Calculated properties

crystal & space group & functional & result & experimental value \\
\hline
Nb2Mo4Al3C3 & C2/c & r2SCAN meta-GGA & E_hull 71 meV per atom; crystal binding energy relative to isolated atoms 6.08 eV atom⁻¹; N(EF) 0.63 per eV per atom; bare electronic specific heat coefficient γ 17.9 mJ/(mol K²); crystal density 6.97 g/cm3 & - \\
Sc5Mg2Co2 & Cmce & r2SCAN meta-GGA & E_hull 129 meV per atom; crystal binding energy relative to isolated atoms 3.74 eV atom⁻¹; N(EF) 0.76 per eV per atom; bare electronic specific heat coefficient γ 16.02 mJ/(mol K²); crystal density 3.45 g/cm3 & - \\
Ba3CaGa3 & P63/mmc & r2SCAN meta-GGA & E_hull 34 meV per atom; crystal binding energy relative to isolated atoms 2.80 eV atom⁻¹; N(EF) 0.61 per eV per atom; bare electronic specific heat coefficient γ 10.08 mJ/(mol K²); crystal density 4.63 g/cm3 & - \\
Ti6CrBi2 & P-62m & r2SCAN meta-GGA & E_hull 77 meV per atom; crystal binding energy relative to isolated atoms 4.12 eV atom⁻¹; N(EF) 0.73 per eV per atom; bare electronic specific heat coefficient γ 15.39 mJ/(mol K²); crystal density 7.43 g/cm3; DFT+SOC formation energy -0.077 eV atom⁻¹ & - \\
CaMo6Te8 & R-3 & r2SCAN+rVV10 & E_hull 27 meV per atom; crystal binding energy relative to isolated atoms 4.35 eV atom⁻¹; N(EF) 0.46 per eV per atom; bare electronic specific heat coefficient γ 16.2 mJ/(mol K²); crystal density 7.28 g/cm3; DFT+SOC formation energy -0.461 eV atom⁻¹ & - \\
CrPa(AsO4)2 & Cm & r2SCAN+U & E_hull 252 meV per atom; N(EF) 0.20 per eV per atom; bare electronic specific heat coefficient γ 5.5 mJ/(mol K²); crystal density 5.88 g/cm3; DFT+SOC formation energy -2.102 eV atom⁻¹ & - \\
CaEuZn2Ge2 & P-3m1 & r2SCAN meta-GGA & E_hull 1 meV per atom; crystal binding energy relative to isolated atoms 3.14 eV atom⁻¹; N(EF) 0.26 per eV per atom; bare electronic specific heat coefficient γ 3.60 mJ/(mol K²); crystal density 5.84 g/cm3 & - \\
Zr2PdCu3Al2 & P3m1 & r2SCAN meta-GGA & E_hull 24 meV per atom; crystal binding energy relative to isolated atoms 4.79 eV atom⁻¹; N(EF) 0.32 per eV per atom; bare electronic specific heat coefficient γ 6.16 mJ/(mol K²); crystal density 7.02 g/cm3 & - \\
antiperovskite Co3CuN & - & r2SCAN meta-GGA & E_hull 51 meV per atom; crystal binding energy relative to isolated atoms 4.52 eV atom⁻¹; N(EF) 0.34 per eV per atom; bare electronic specific heat coefficient γ 4.05 mJ/(mol K²); crystal density 8.19 g/cm3 & - \\
BaTa2F11 & Ibam & r2SCAN meta-GGA & E_hull 81 meV per atom; crystal binding energy relative to isolated atoms 5.56 eV atom⁻¹; N(EF) 0.07 per eV per atom; bare electronic specific heat coefficient γ 2.2 mJ/(mol K²); crystal density 4.98 g/cm3; DFT+SOC formation energy -3.582 eV atom⁻¹ & - \\
Ag8MnSe6 & Pmn21 & r2SCAN meta-GGA & E_hull 32 meV per atom; crystal binding energy relative to isolated atoms 2.97 eV atom⁻¹; N(EF) 0.14 per eV per atom; bare electronic specific heat coefficient γ 5.1 mJ/(mol K²); crystal density 6.93 g/cm3 & - \\
SrAg4Br8 & R-3m & r2SCAN+rVV10 & E_hull 79 meV per atom; crystal binding energy relative to isolated atoms 2.80 eV atom⁻¹; N(EF) 0.91 per eV per atom; bare electronic specific heat coefficient γ 27.8 mJ/(mol K²); crystal density 4.96 g/cm3 & - \\
V2CrNi & P4/mmm & r2SCAN meta-GGA & E_hull 63 meV per atom; crystal binding energy relative to isolated atoms 4.44 eV atom⁻¹; N(EF) 0.53 per eV per atom; bare electronic specific heat coefficient γ 5.04 mJ/(mol K²); crystal density 7.08 g/cm3 & - \\
BaPt2Al9 & I41/amd & r2SCAN meta-GGA & E_hull 57 meV per atom; crystal binding energy relative to isolated atoms 4.36 eV atom⁻¹; N(EF) 0.34 per eV per atom; bare electronic specific heat coefficient γ 9.5 mJ/(mol K²); crystal density 6.02 g/cm3; DFT+SOC formation energy -0.542 eV atom⁻¹ & - \\
RaY2Mn2O7 & I4/mmm & r2SCAN+U & E_hull 70 meV per atom; N(EF) 0.08 per eV per atom; bare electronic specific heat coefficient γ 2.2 mJ/(mol K²); crystal density 6.76 g/cm3; DFT+SOC formation energy -2.953 eV atom⁻¹ & - \\
YCoRh & Imma & r2SCAN meta-GGA & E_hull 93 meV per atom; crystal binding energy relative to isolated atoms 5.25 eV atom⁻¹; N(EF) 0.52 per eV per atom; bare electronic specific heat coefficient γ 3.66 mJ/(mol K²); crystal density 8.26 g/cm3 & - \\
V2W & Fd-3m & r2SCAN meta-GGA & E_hull 8 meV per atom; crystal binding energy relative to isolated atoms 5.82 eV atom⁻¹; N(EF) 0.48 per eV per atom; bare electronic specific heat coefficient γ 3.42 mJ/(mol K²); crystal density 11.25 g/cm3; DFT+SOC formation energy -0.043 eV atom⁻¹ & - \\
YSn3 & Amm2 & r2SCAN meta-GGA & E_hull 118 meV per atom; crystal binding energy relative to isolated atoms 3.84 eV atom⁻¹; N(EF) 0.45 per eV per atom; bare electronic specific heat coefficient γ 4.20 mJ/(mol K²); crystal density 6.84 g/cm3; DFT+SOC formation energy -0.363 eV atom⁻¹ & YSn3 (Pm-3m): formation enthalpy = -209.2 kJ/mol, or -0.5421 eV/atom (calorimetry) \\
SrIr2GaSi & P4/nmm & r2SCAN meta-GGA & E_hull 4 meV per atom; crystal binding energy relative to isolated atoms 5.54 eV atom⁻¹; N(EF) 0.34 per eV per atom; bare electronic specific heat coefficient γ 3.95 mJ/(mol K²); crystal density 10.48 g/cm3; DFT+SOC formation energy -0.804 eV atom⁻¹ & - \\
CeUPu2N4 & P2/m & r2SCAN meta-GGA & E_hull 0.0 meV per atom; crystal binding energy relative to isolated atoms 6.00 eV atom⁻¹; N(EF) 0.47 per eV per atom; bare electronic specific heat coefficient γ 8.80 mJ/(mol K²); crystal density 12.47 g/cm3; DFT+SOC formation energy -1.641 eV atom⁻¹ & - \\
SrPdIn2Ge & I4mm & r2SCAN meta-GGA & E_hull 0.0 meV per atom; crystal binding energy relative to isolated atoms 3.55 eV atom⁻¹; N(EF) 0.34 per eV per atom; bare electronic specific heat coefficient γ 4.05 mJ/(mol K²); crystal density 6.98 g/cm3 & - \\
Pt7GaGe2Bi2 & I4/mmm & r2SCAN meta-GGA & E_hull 87 meV per atom; crystal binding energy relative to isolated atoms 4.93 eV atom⁻¹; N(EF) 0.50 per eV per atom; bare electronic specific heat coefficient γ 14.2 mJ/(mol K²); crystal density 14.18 g/cm3; DFT+SOC formation energy -0.293 eV atom⁻¹ & - \\
TlPt(PO4)2 & R-3 & r2SCAN meta-GGA & E_hull 80 meV per atom; crystal binding energy relative to isolated atoms 4.71 eV atom⁻¹; N(EF) 0.35 per eV per atom; bare electronic specific heat coefficient γ 10.1 mJ/(mol K²); crystal density 6.29 g/cm3; DFT+SOC formation energy -1.602 eV atom⁻¹ & - \\
Nb4CoNi & I422 & r2SCAN meta-GGA & E_hull 0.0 meV per atom; crystal binding energy relative to isolated atoms 5.99 eV atom⁻¹; N(EF) 0.99 per eV per atom; bare electronic specific heat coefficient γ 13.98 mJ/(mol K²); crystal density 8.75 g/cm3 & - \\
Y4ZnN3 & P63/mmc & r2SCAN meta-GGA & E_hull 97 meV per atom; crystal binding energy relative to isolated atoms 5.51 eV atom⁻¹; N(EF) 0.28 per eV per atom; bare electronic specific heat coefficient γ 5.28 mJ/(mol K²); crystal density 5.60 g/cm3 & - \\
Sc2Ir5InB2 & P4/mbm & r2SCAN meta-GGA & E_hull 0.0 meV per atom; crystal binding energy relative to isolated atoms 6.66 eV atom⁻¹; N(EF) 0.14 per eV per atom; bare electronic specific heat coefficient γ 3.4 mJ/(mol K²); crystal density 14.04 g/cm3; DFT+SOC formation energy -0.794 eV atom⁻¹ & - \\
NiPt6Sn & P4/mmm & r2SCAN meta-GGA & E_hull 44 meV per atom; crystal binding energy relative to isolated atoms 5.45 eV atom⁻¹; N(EF) 0.86 per eV per atom; bare electronic specific heat coefficient γ 16.32 mJ/(mol K²); crystal density 18.16 g/cm3; DFT+SOC formation energy -0.176 eV atom⁻¹ & - \\
AuAsTe & Cm & r2SCAN+rVV10 & E_hull 39 meV per atom; crystal binding energy relative to isolated atoms 3.14 eV atom⁻¹; N(EF) 0.26 per eV per atom; bare electronic specific heat coefficient γ 1.83 mJ/(mol K²); crystal density 9.05 g/cm3; DFT+SOC formation energy -0.017 eV atom⁻¹ & - \\
Nb3V3Sb2 & Pmm2 & r2SCAN meta-GGA & E_hull 68 meV per atom; crystal binding energy relative to isolated atoms 5.05 eV atom⁻¹; N(EF) 0.37 per eV per atom; bare electronic specific heat coefficient γ 7.04 mJ/(mol K²); crystal density 8.37 g/cm3; DFT+SOC formation energy -0.251 eV atom⁻¹ & - \\
VFeCu & Cmcm & r2SCAN meta-GGA & E_hull 128 meV per atom; crystal binding energy relative to isolated atoms 4.36 eV atom⁻¹; N(EF) 0.58 per eV per atom; bare electronic specific heat coefficient γ 4.11 mJ/(mol K²); crystal density 7.64 g/cm3 & - \\
Pr3Ni2Ga2 & Pbcm & r2SCAN meta-GGA & E_hull 7 meV per atom; N(EF) 0.64 per eV per atom; bare electronic specific heat coefficient γ 10.57 mJ/(mol K²); crystal density 7.40 g/cm3 & - \\
Y4SiSb2 & I-42d & r2SCAN+rVV10 & E_hull 44 meV per atom; crystal binding energy relative to isolated atoms 5.05 eV atom⁻¹; N(EF) 0.54 per eV per atom; bare electronic specific heat coefficient γ 8.96 mJ/(mol K²); crystal density 5.61 g/cm3; DFT+SOC formation energy -1.086 eV atom⁻¹ & - \\